HSE06+D3 gives ScOI (P4/nmm) a calculated Eg (direct) of 3.83 eV and a volumetric mass density of 5.26 g/cm^3. HSE06 gives half-Heusler AsCoTi a calculated Eg (direct) of 2.70 eV. HSE06 predicts that F3KO4Ta2 (I4/mmm, No. 139) has a calculated Eg (direct) of 4.57 eV. HSE06 predicts that HfO6Pb2Ti (P4mm, No. 99) has a calculated Eg (direct) of 3.93 eV, a volumetric mass density of 9.00 g/cm^3 and a decomposition energy ΔEd (compound minus competing phases) of 26 meV atom⁻¹. HSE06 predicts that KUO3 (Pm-3m) has a calculated Eg (direct) of 3.77 eV. r2SCAN predicts that CsF5Hf (P1, No. 1) has a calculated Eg (direct) of 6.86 eV. HSE06 predicts that BiCFO3 (Pnma, No. 62) has a calculated Eg (direct) of 5.16 eV, a calculated band-gap energy (incl. SOC) of 3.89 eV, a volumetric mass density of 4.83 g/cm^3 and a decomposition energy ΔEd (compound minus competing phases) of 5 meV atom⁻¹. HSEsol predicts that Pd3Rb2S4 (Fmmm, No. 69) has a calculated Eg (direct) of 2.35 eV, a volumetric mass density of 4.69 g/cm^3 and a decomposition energy ΔEd (compound minus competing phases) of -68 meV atom⁻¹. HSE06 gives As4Si2Sr3 (C2/c, No. 15) a calculated Eg (direct) of 1.49 eV. r2SCAN+rVV10 gives Cl5RbSn2 (I4/mcm, No. 140) a calculated Eg (direct) of 3.33 eV. HSE06 predicts that AgFPbSe (P4/nmm, No. 129) has a calculated Eg (direct) of 2.43 eV. HSE06 predicts that KAcPoTe (P-6m2) has a calculated Eg (direct) of 2.70 eV. r2SCAN+U gives AgNiF4 (P21/c) a calculated Eg (direct) of 0.83 eV. r2SCAN+U gives BeMn(BO3)2 (R-3) a calculated Eg (direct) of 2.22 eV. HSE06 predicts that LaPS (Pnma, No. 62) has a calculated Eg (direct) of 1.28 eV. HSE06 gives olivine-type calcium thiosilicate a calculated Eg (direct) of 4.26 eV, a volumetric mass density of 2.25 g/cm^3 and a decomposition energy ΔEd (compound minus competing phases) of -37 meV atom⁻¹. r2SCANh predicts that B2P2SZn (Cc, No. 9) has a calculated Eg (direct) of 2.86 eV and a volumetric mass density of 3.60 g/cm^3. r2SCAN predicts that Ba2H3I (P-3m1, No. 164) has a calculated Eg (direct) of 3.12 eV. HSE06 gives C6Fr2IrLiN6 (Fm-3m, No. 225) a calculated Eg (direct) of 6.89 eV. In the lab, CuSbS2 (Pnma) shows a smallest direct gap of 1.41 eV (orthorhombic chalcostibite, powder, UV-VIS-NIR diffuse reflectance) and a density of 4.98 g/cm³ (orthorhombic). HSEsol gives copper antimony disulfide (Pnma, No. 62) a calculated Eg (direct) of 1.71 eV, a volumetric mass density of 5.14 g/cm^3 and a decomposition energy ΔEd (compound minus competing phases) of -34 meV atom⁻¹. HSE06 predicts that CsGaH2 (Cmcm, No. 63) has a calculated Eg (direct) of 1.58 eV. HSE06 gives NdBiOSe2 (P4/nmm) (remark: 4f levels left out) a calculated Eg (direct) of 1.00 eV. HSE06 predicts that I6LuNa3 (C2, No. 5) has a calculated Eg (direct) of 4.46 eV. HSE06 predicts that HKMnO (Pca21, No. 29) has a calculated Eg (direct) of 3.91 eV. HSEsol gives CdCsSb (P-6m2, No. 187) a calculated Eg (direct) of 0.77 eV, a volumetric mass density of 5.18 g/cm^3 and a decomposition energy ΔEd (compound minus competing phases) of 19 meV atom⁻¹. r2SCANh predicts that HO4Sr3V (Pmmm, No. 47) has a calculated Eg (direct) of 2.48 eV and a volumetric mass density of 5.02 g/cm^3. HSE06 predicts that CsNaSn2 (C2/c, No. 15) has a calculated Eg (direct) of 1.16 eV and a calculated band-gap energy (incl. SOC) of 1.08 eV. HSE06 predicts that Ag3NaS2 (Fd-3m, No. 227) has a calculated Eg (direct) of 1.95 eV. HSE06 predicts that CuLuTe2 (P3m1, No. 156) has a calculated Eg (direct) of 2.16 eV. HSE06 predicts that AlBaF6Na (P42/mmc, No. 131) has a calculated Eg (direct) of 9.60 eV. HSE06 gives TiOBr2 (Imm2) a calculated Eg (direct) of 2.71 eV. HSE06 predicts that F3H6N (Imm2, No. 44) has a calculated Eg (direct) of 9.38 eV.